Within r²SCAN, Ca₂PdZn₂P₃ (space group P6₃/mmc) is found to have a bare Drude plasma energy of 3.12 eV, a lowest principal unscreened plasma frequency of 0.35 eV, a lowest bulk plasmon energy of 15.22 eV, an interband absorption onset energy of 0.51 eV, a solar-weighted absorptance of an optically thick sample of 65 % and a luminous transmittance T_lum for a 10 nm thin film of 55 %.
Within r²SCAN, Eu₃(BO₃)₂F₃ (space group C2/c) is found to have a saturation magnetization of 1.27 T.
Experimentally, FeF2 (rutile, P42/mnm) has an ordered moment of 4.05 μB (powder, for Fe, neutron diffraction). FeF₂ (iron(II) fluoride) (space group Pbcn) was studied in HSE06 (remark: not the ground state), where its maximum spin magnetic moment on a single atom equals 3.627 Bohr magnetons.
Within HSE06 with spin–orbit coupling, electrons in spinel ZnGa2O4 (space group Fd-3m) is found to have a thermoelectric power at 900 K and a carrier density of 1e+18 cm⁻³ of -472 μV/K, a thermoelectric power at 900 K and a carrier density of 1e+19 cm⁻³ of -278 μV/K and a thermoelectric power at 900 K and a carrier density of 1e+20 cm⁻³ of -110 μV/K.
RbSr₂IrO₅ (space group Immm) was studied in r²SCAN, where its energy above the convex hull equals 13 meV/atom, its E_coh equals 4.89 eV per atom, its D_calc equals 6.38 g/cm³ and its formation energy per atom including spin-orbit coupling equals -2.054 eV per atom.
A (201)-oriented surface of FeSi-type rhodium silicide was studied in r²SCAN, where its work function equals 4.89 eV.
VSi (space group P2₁3) was studied in LDA (remark: doubtful: it includes the strain energy of another functional's geometry), where its ΔE_f equals -0.50 eV per atom.
Ra₆TmAc(BO₃)₆ (space group R3̄) was studied in r²SCAN, where its ΔE_f equals -3.05 eV per atom.